| compound | symmetry | case | lab value | method | result |
|---|---|---|---|---|---|
| titanite-type CaSi2O5 | C2/c | - | - | HSE | calculated energy band gap 6.9 eV |
| Pb₃Zr₅P | P6₃/mcm, hexagonal | - | - | r²SCAN | calculated density 9.32 g/cm³; decomposition energy (negative if stable) -61 meV atom⁻¹; cohesive energy Ec 5.20 eV atom⁻¹; total DOS at the Fermi energy 0.48 per eV per atom |
| GaZn₂CuS₄ | Pmn2₁, orthorhombic | - | - | r²SCAN | enthalpy of formation -0.8 eV atom⁻¹ |
| YRbS₂ | R-3m, rhombohedral | - | volume = 26.95 Å³/atom (302 K, diffraction) | PET-OMat-S (machine-learned potential) | average volume per atom 28 A^3/atom |
| V₃Sc₂F₁₅ | Pmm2, orthorhombic | - | - | r2SCAN+U | maximum atomic magnetic moment μ_max 1.54 Bohr magnetons; μ_0M_s 0.00 T; energetic preference for ferromagnetism over the lowest-lying alternative ordering -10.4 meV per magnetic atom |
| GeS2 | Cmc21 | - | GeS2 (orthorhombic, Fdd2): density = 3.01 g/cm³ (298 K); GeS2 (phase not stated): cohesive energy = 3.63 eV per atom (heats of formation) | r²SCAN | calculated density 3.11 g/cm³; decomposition energy (negative if stable) 38 meV atom⁻¹; cohesive energy Ec 3.63 eV atom⁻¹ |
| 2H-SnS₂ | P-3m1, trigonal | uniaxially strained by -2.25% along [1-100] | - | PBE+D3(BJ) | average volume per atom 22 A^3/atom |
| RuSc₂Si₂ | C2/m, monoclinic | - | - | GGA-PBE | average volume per atom 17 A^3/atom |
| Cu₃SbSe₃ | Pnma, orthorhombic | - | formation enthalpy = -164 kJ/mol (at 298 K, by electromotive force measurements) | r2SCAN+rVV10 | enthalpy of formation -0.2 eV atom⁻¹ |
| CuAu-ordered Ga₀.₅Al₀.₅N | - | biaxially strained by +1% in the (001) plane | - | PET-MAD-S 1.6 (machine-learned potential) | E_strain 1.902 meV atom⁻¹; average in-plane stress (tensile positive) 2.761 GPa |
| HfLi₂As₂ | P-3m1, trigonal | - | - | r2SCAN+rVV10 | calculated density 6.26 g/cm³; decomposition energy (negative if stable) -38 meV atom⁻¹; cohesive energy Ec 4.19 eV atom⁻¹; total DOS at the Fermi energy 0.05 per eV per atom |
| YScSi₂O₇ | C2, monoclinic | - | - | mBJ | calculated lowest direct band-gap energy E_dir 6.274 eV |
| defect chalcopyrite Ga₂ZnS₄ | - | - | - | r2SCAN+rVV10 | net magnetic moment μ 0.0 μ_B/atom |
| Sc2CSb | P63/mmc | - | - | r²SCAN | average volume per atom 18 A^3/atom |
| BiNbO4 | C2/c | - | BiNbO4 (phase not stated): band gap = 2.6 eV | DD-r2SCANH with spin-orbit coupling | calculated energy band gap 3.8 eV |
| CuTiGe | Pnma, orthorhombic | - | - | GGA-PBE | average volume per atom 15 A^3/atom |
| PbCaF₄ | P2₁/m, monoclinic | O atom occupying a F lattice site (O_F) (site 1 of 4), 12.5% O doping | - | r2SCAN+D3(BJ) | total spin magnetic moment of the cell 1 Bohr magnetons; largest single-site spin moment (m_max) 0.340 Bohr magnetons |
| Pt2Al3 | P-3m1 | on the lattice of Pt2Cu3 | - | LDA | calculated energy band gap 0.0 eV |
| LuRbCs₂F₆ | R-3, rhombohedral | - | - | HSE | calculated minimum vertical gap between the valence and conduction bands 8.19 eV; calculated density 4.73 g/cm³ |
| GaMn₆TmGe₅ | Cm, monoclinic | - | - | r²SCAN | calculated density 7.70 g/cm³; decomposition energy (negative if stable) 42 meV atom⁻¹; total DOS at the Fermi energy 0.45 per eV per atom |
| NiSb2O6 | P42/mnm | - | - | PBEsol+DMFT at 600 K | magnetic-ion contribution to the states at the poorer edge of that gap 0.0 % |
| famatinite-type Cu₃AsSe₄ | - | - | - | PBEsol with the coupling to phonons | γ 7.23 mJ/(mol K²) |
| Ni₂PtFe | P2/m, monoclinic | - | - | LAK | net magnetic moment μ 1.3 μ_B/atom |
| BN | F-43m, cubic | (001) plane strained biaxially by -4.5%, remaining dimensions unchanged | - | GGA-PBEsol | lowest Γ-point phonon frequency excluding acoustic modes (imaginary reported as negative) 1157 cm-1 |